Computed values

* C16H13ClN2S (P-1): r2SCAN+rVV10 carbon 2p occupation number per atom 2.8, barycentre of the filled part of the C 2p band referenced to the valence band edge Ev -5.15 eV, hydrogen 1s occupation number per atom 0.7, barycentre of the filled part of the H 1s band referenced to the valence band edge Ev -5.52 eV, nitrogen 2p occupation number per atom 3.4, barycentre of the filled part of the N 2p band referenced to the valence band edge Ev -3.79 eV
* Mg3In4Bi (C2/m): DFT (r2SCAN) worst-axis ρ0λ 15.8 ×10⁻¹⁶ Ω m²
* AgZn2AlTe4 (I-42m), holes: r2SCAN + spin-orbit coupling Seebeck coefficient (1e+18 cm⁻³ doping, 300 K) 448 μV/K, Seebeck coefficient (1e+19 cm⁻³ doping, 300 K) 263 μV/K, Seebeck coefficient (1e+20 cm⁻³ doping, 300 K) 112 μV/K, Seebeck coefficient (1e+21 cm⁻³ doping, 300 K) 36 μV/K
* Sb2Se2Te (R-3m): rev-vdW-DF2 lowest zone-center optical phonon frequency (negative if imaginary) 55.16 cm^-1
* Fe3GeTe2 (FGT) (P63/mmc): r2SCAN + spin-orbit coupling spin magnetization 0.70 T [measured: saturation moment per atom 0.7391 μB (2 K, vibrating-sample magnetometry)]
* Np2Se5 (P42/nmc): DFT (r2SCAN) wavelength of the dip in reflectivity 520 nm, reflectivity at the bottom of the spectral dip 24 %
* CuZn3Te4 (P-43m), biaxially strained by -2% in the (110) plane: hybrid DFT (HSE06) theoretical band gap Eg 0.00 eV
* BaAl2Si3O4N4 (Cmc21): DFT (r2SCAN) (remark: has imaginary modes) most negative vibrational frequency of the lattice -40 cm^-1, largest phonon frequency in the Brillouin zone 1081 cm^-1, zone-center wavenumber νLO of the highest longitudinal mode 1081 cm^-1